DFT results

Within DFT-HSE06, SrMgO2 (P3_121, trigonal) is found to have an elastic stiffness coefficient c33 of 147.6 GPa, an elastic stiffness coefficient c44 of 40.83 GPa, a Hill-averaged Poisson ratio of 0.303, a longitudinal sound speed in the polycrystalline material of 6.218 km/s, a polycrystalline shear wave velocity of 3.305 km/s and a Debye temperature (elastic) of 443.2 K.

scheelite CaWO4 was studied in r2SCANh, where its elastic stiffness coefficient c33 equals 137 GPa, its elastic stiffness coefficient c44 equals 34.7 GPa and its elastic stiffness coefficient c66 equals 43.4 GPa. When it is measured, the C33 is 135.6 GPa (4.2 K, ultrasound velocities), the C44 is 34 GPa (single crystal, 293 K) and the C66 is 45.073 GPa (single crystal).

Within optB88-vdW, spinel-type K2Cd(CN)4 is found to have an elastic stiffness coefficient c33 of 22.4 GPa, an elastic stiffness coefficient c44 of 1.7 GPa and an elastic stiffness coefficient c66 of 1.7 GPa.

Hf2ZrGe2 (P4/mbm, tetragonal) (in the Hf2VGe2 lattice) was studied in DFT-r2SCAN, where its elastic stiffness coefficient c33 equals 271.3 GPa, its elastic stiffness coefficient c44 equals 132.7 GPa, its Hill-averaged Poisson ratio equals 0.260, its longitudinal sound speed in the polycrystalline material equals 5.607 km/s, its polycrystalline shear wave velocity equals 3.193 km/s and its Debye temperature (elastic) equals 409.7 K.

PtNiCu6 (P4/mmm, tetragonal) was studied in DFT-PBEsol, where its elastic stiffness coefficient c33 equals 223.1 GPa, its elastic stiffness coefficient c44 equals 94.42 GPa, its Hill-averaged Poisson ratio equals 0.361, its longitudinal sound speed in the polycrystalline material equals 4.885 km/s, its polycrystalline shear wave velocity equals 2.280 km/s and its Debye temperature (elastic) equals 336.6 K.

Within OFR2, cubic CaF2 is found to have an elastic stiffness coefficient c33 of 172 GPa, an elastic stiffness coefficient c44 of 35.5 GPa and an elastic stiffness coefficient c66 of 35.5 GPa. Measurements on it find a C44 of 33.8 GPa (single crystal, 295.5 K) and a C66 of 33.8 GPa (fluorite, single crystal).

Within DFT-PBEsol, Rh4NiAu (P4/mmm) is found to have an elastic stiffness coefficient c33 of 320.8 GPa, an elastic stiffness coefficient c44 of 129.8 GPa, a Hill-averaged Poisson ratio of 0.313, a longitudinal sound speed in the polycrystalline material of 5.405 km/s, a polycrystalline shear wave velocity of 2.820 km/s and a Debye temperature (elastic) of 393.4 K.

Within rVV10, Ca2CuO3 (Immm, orthorhombic) is found to have an elastic stiffness coefficient c33 of 255 GPa, an elastic stiffness coefficient c44 of 100 GPa and an elastic stiffness coefficient c66 of 36.0 GPa.